r²SCAN gives Ba3 Bi1 O9 Sn2 (No. 164) a lattice constant a of 5.958 Å and a lattice constant c of 7.307 Å.

r2SCAN+D3 predicts that bismuth copper oxyselenide (No. 129) has a lattice constant a of 3.898 Å and a lattice constant c of 8.941 Å. Measurements on BiCuOSe (P4/nmm) find a = 3.929, c = 8.929 Å (powder XRD).

r²SCAN predicts that Bi1 Cl6 In1 Na2 (No. 146) has a lattice constant a of 7.212 Å, a lattice constant c of 19.35 Å, a density of 3.329 g/cm³ and a mean distance to the nearest neighbour of 2.778 Å.

r²SCAN gives Ba5 Bi1 Ge2 (No. 69) a lattice constant a of 12.56 Å, a lattice constant b of 12.57 Å and a lattice constant c of 16.29 Å.

r²SCAN gives O5 Ru1 W1 (No. 38) (under biaxial strain of -0.75% in the (100) plane) a lattice constant a of 3.740 Å, a lattice constant b of 3.890 Å, a lattice constant c of 12.26 Å, a density of 6.793 g/cm³, a mean distance to the nearest neighbour of 1.876 Å and a shortest distance from Ru to its first shell of neighbours of 1.870 Å.

PBEsol gives the In(Cd) defect in chalcopyrite cadmium tin arsenide (1 out of 8) (remark: doubtful: the k-mesh, or the interpolation on it, may be too coarse) a lattice constant a of 6.175 Å and a lattice constant c of 11.86 Å.

r²SCAN gives SrTa4O11 (P6322) (+2% uniaxial strain along [1-100]) a lattice constant a of 6.348 Å, a lattice constant c of 12.35 Å, a density of 7.742 g/cm³, a mean distance to the nearest neighbour of 2.004 Å, a shortest distance from Sr to its first shell of neighbours of 2.520 Å and a longest distance from Sr to its first shell of neighbours of 2.673 Å. When unstrained SrTa4O11 (P6322) is measured, a = 6.254, c = 12.332 Å (295 K, diffraction).

HSE06 gives CsRbTlSb (Imm2) a lattice constant a of 4.645 Å, a lattice constant b of 6.377 Å, a lattice constant c of 12.07 Å, a density of 5.058 g/cm³, a mean distance to the nearest neighbour of 3.424 Å and a shortest distance between two atoms of 2.988 Å.

PBE gives Ag2 Sc1 (No. 139) a lattice constant a of 3.566 Å and a lattice constant c of 8.974 Å. In the lab, Ag2 Sc1 (I4/mmm) shows a = 3.519, c = 8.992 Å (MoSi2 type).

OFR2 gives spinel Er₂CdS₄ a lattice constant a of 11.071 Å. In experiments on it, a = 11.1 Å (experimental value from ICSD).

r²SCAN predicts that Ag5 In1 (No. 189) has a lattice constant a of 5.080 Å, a lattice constant c of 4.820 Å, a density of 10.09 g/cm³ and a mean distance to the nearest neighbour of 2.928 Å.